Simulation summary

Within DFT-HSE06, Ca<sub>3</sub>Ga<sub>3</sub>Si<sub>2</sub>SbO<sub>14</sub> in P321, no. 150 (-1.5% isotropic strain within the (0001) plane) is found to have a unit cell dimension a of 8.008 Å, a lattice parameter c of 5.050 Å, a ρ of 4.330 g/cm^3, a ⟨d<sub>NN</sub>⟩ of 1.817 Å, a minimum first-shell distance around Ga of 1.832 Å and a largest Ga–ligand distance in the first coordination shell of 1.851 Å. Within DFT-HSE06, GePb2Si2C4Sn in P1 (+1% uniaxial strain along [001]) is found to have a unit cell dimension a of 5.085 Å, a b of 6.022 Å, a lattice parameter c of 6.247 Å, a ρ of 7.335 g/cm^3, a ⟨d<sub>NN</sub>⟩ of 2.053 Å and a minimum first-shell distance around Sn of 2.193 Å. Within DFT-r2SCAN, NiCuAg<sub>3</sub> in Cm, no. 8 is found to have a unit cell dimension a of 8.672 Å, a b of 3.876 Å, a lattice parameter c of 6.078 Å, a ρ of 10.06 g/cm^3, a ⟨d<sub>NN</sub>⟩ of 2.677 Å and a ∠(a, c) of the conventional cell of 133.9 °. rhombohedral RaSnF6 in R-3 was studied in DFT-r2SCAN, where its unit cell dimension a equals 7.539 Å, its lattice parameter c equals 7.532 Å, its ρ equals 6.165 g/cm^3, its ⟨d<sub>NN</sub>⟩ equals 2.087 Å and its mean F NN distance equals 1.975 Å. Within PBE0, LaOBr in P4/nmm, no. 129 is found to have a unit cell dimension a of 4.082 Å and a lattice parameter c of 8.374 Å. Experimentally, it has a = 4.145, c = 7.359 Å (PbFCl type). Within DFT-r2SCAN, PdNi4In in F-43m is found to have a unit cell dimension a of 6.714 Å. ordered Ga<sub>0.5</sub>Al<sub>0.5</sub>As in P-4m2, no. 115 was studied in DFT-PBEsol, where its unit cell dimension a equals 4.012 Å, its lattice parameter c equals 11.31 Å, its ρ equals 4.499 g/cm^3, its ⟨d<sub>NN</sub>⟩ equals 2.453 Å, its minimum first-shell distance around As equals 2.451 Å and its largest As–ligand distance in the first coordination shell equals 2.456 Å. Within DFT-r2SCAN, SrCaNI in P-3m1, no. 164 is found to have a unit cell dimension a of 3.906 Å, a lattice parameter c of 15.03 Å, a ρ of 4.492 g/cm^3 and a ⟨d<sub>NN</sub>⟩ of 2.760 Å. Within vdW-DF2, chalcopyrite AgGaSe<sub>2</sub> is found to have a unit cell dimension a of 6.266 Å and a lattice parameter c of 11.538 Å. As measured, it has a = 5.973, c = 10.85 Å (chalcopyrite). cubic BrNaO3 in #198 was studied in MS2, where its unit cell dimension a equals 6.691 Å. Measurements on BrNaO3 (P213) find a = 6.711 Å (gamma-irradiated to 22.49 Mrad, X-ray symmetric focusing camera). Within DFT-PBEsol, Hg6ZnSe3Te4 in Cm is found to have a unit cell dimension a of 7.695 Å, a b of 4.443 Å and a lattice parameter c of 25.59 Å. Within r2SCAN+D3(BJ), Sb2Te3 in C2/m is found to have a unit cell dimension a of 7.416 Å, a b of 4.277 Å, a lattice parameter c of 10.63 Å, a ρ of 6.346 g/cm^3, a ⟨d<sub>NN</sub>⟩ of 3.030 Å and a mean separation ⟨d⟩ between tellurium and its 3 closest neighbors of 3.052 Å. Measurements on Sb2Te3 (trigonal, R-3m) find a density of 6.47 g/cm³. HfZr2SiO8 in I-42m (at 20 GPa) was studied in DFT-r2SCAN, where its unit cell dimension a equals 4.849 Å, its lattice parameter c equals 10.12 Å, its ρ equals 7.216 g/cm^3, its ⟨d<sub>NN</sub>⟩ equals 1.853 Å, its minimum first-shell distance around Zr equals 1.992 Å and its largest Zr–ligand distance in the first coordination shell equals 1.992 Å. A Se<sub>Ge</sub> center in chalcopyrite CdGeP<sub>2</sub> in I-42d, no. 122 (substituted fraction x = 1/8) was studied in DFT-r2SCAN, where its unit cell dimension a equals 5.778 Å, its lattice parameter c equals 10.96 Å, its ⟨d⟩ from the doped site to its 4 NNs equals 2.523 Å and its change in average atomic volume equals 1.764 %. Within vdW-DF-cx, alpha-BiB3O6 in C2 is found to have a unit cell dimension a of 7.276 Å, a b of 4.794 Å, a lattice parameter c of 6.512 Å and a β of 104.43 °. As measured, it has a = 7.12, b = 4.995, c = 6.508 Å (four-circle X-ray diffraction, on the paper's own axes). Pt10CdIn in Cmmm (-0.8% biaxial strain in the (001) plane) was studied in DFT-r2SCAN, where its unit cell dimension a equals 3.983 Å, its b equals 11.95 Å, its lattice parameter c equals 7.974 Å, its ρ equals 19.06 g/cm^3, its ⟨d<sub>NN</sub>⟩ equals 2.786 Å and its minimum first-shell distance around In equals 2.800 Å. Within DFT-r2SCAN, L12 PdCu<sub>3</sub> in Pm-3m, no. 221 is found to have a unit cell dimension a of 3.672 Å, a ρ of 9.963 g/cm^3 and a ⟨d<sub>NN</sub>⟩ of 2.596 Å. Experiment gives PdCu3 (Pm-3m) a = 3.662 Å (α', ordered Cu3Au type). Within HSE06+D3, Rh<sub>2</sub>Si in Pnma, no. 62 is found to have a unit cell dimension a of 5.258 Å, a b of 3.879 Å and a lattice parameter c of 7.319 Å. In experiments on it, a = 5.41, b = 3.93, c = 7.38 Å (X-ray diffraction, on the paper's own axes). Within DFT-HSE06, a Fe<sub>Bi</sub> center in Bi<sub>2</sub>O<sub>2</sub>Se in I4/mmm, no. 139 (substituted fraction x = 1/10) is found to have a unit cell dimension a of 3.854 Å, a lattice parameter c of 12.21 Å, a ⟨d⟩ from the doped site to its 4 NNs of 1.967 Å and a change in average atomic volume of -1.368 %. α-SnSe in Pnma (-1.6% uniaxial strain along [100]) was studied in r2SCAN+rVV10, where its unit cell dimension a equals 11.39 Å, its b equals 4.122 Å, its lattice parameter c equals 4.615 Å, its ρ equals 6.059 g/cm^3, its ⟨d<sub>NN</sub>⟩ equals 2.752 Å and its minimum first-shell distance around Se equals 2.752 Å. As measured, SnSe (orthorhombic layered, Pnma) has a = 4.19, b = 4.46, c = 11.57 Å (on the paper's own axes). As measured, unstrained SnSe (Pnma) has a density of 6.179 g/cm³ (273 K). Within DFT-r2SCAN, V<sub>2</sub>RhC in P6<sub>3</sub>/mmc, no. 194 is found to have a unit cell dimension a of 2.853 Å, a lattice parameter c of 12.89 Å, a ρ of 7.924 g/cm^3 and a ⟨d<sub>NN</sub>⟩ of 2.165 Å. Within DFT-r2SCAN, Hf substituting for Zr in L12 ZrRh3 in Pm-3m (1 in 8) is found to have a unit cell dimension a of 3.928 Å, a ⟨d⟩ from the doped site to its 12 NNs of 2.769 Å and a change in average atomic volume of -0.131 %. W<sub>2</sub>Mo<sub>2</sub>SSe<sub>7</sub> in P3m1, no. 156 (+1% isotropic strain within the (0001) plane) was studied in r2SCAN+rVV10, where its unit cell dimension a equals 3.323 Å, its lattice parameter c equals 25.97 Å, its ρ equals 7.652 g/cm^3, its ⟨d<sub>NN</sub>⟩ equals 2.520 Å, its minimum first-shell distance around S equals 2.433 Å and its largest S–ligand distance in the first coordination shell equals 2.433 Å. In3AlP3As in Amm2 (+1.2% biaxial strain in the (010) plane) was studied in DFT-r2SCAN, where its unit cell dimension a equals 4.190 Å, its b equals 8.193 Å, its lattice parameter c equals 11.83 Å, its ρ equals 4.410 g/cm^3, its ⟨d<sub>NN</sub>⟩ equals 2.482 Å and its minimum first-shell distance around Al equals 2.397 Å. Within OFR2, rock-salt SrSe is found to have a unit cell dimension a of 6.205 Å. Experimentally, SrSe (Fm-3m) has a = 6.234 Å (rock-salt (B1)). Within DFT-HSE06, YAlO<sub>3</sub> in R-3c, no. 167 (+2.4% isotropic strain within the (0001) plane) is found to have a unit cell dimension a of 5.379 Å, a lattice parameter c of 12.48 Å, a ρ of 5.221 g/cm^3, a ⟨d<sub>NN</sub>⟩ of 1.986 Å, a minimum first-shell distance around Al of 1.917 Å and a largest Al–ligand distance in the first coordination shell of 1.917 Å. Experimentally, unstrained YAlO3 (perovskite, Pnma) has a density of 5.37 g/cm³ (single crystal).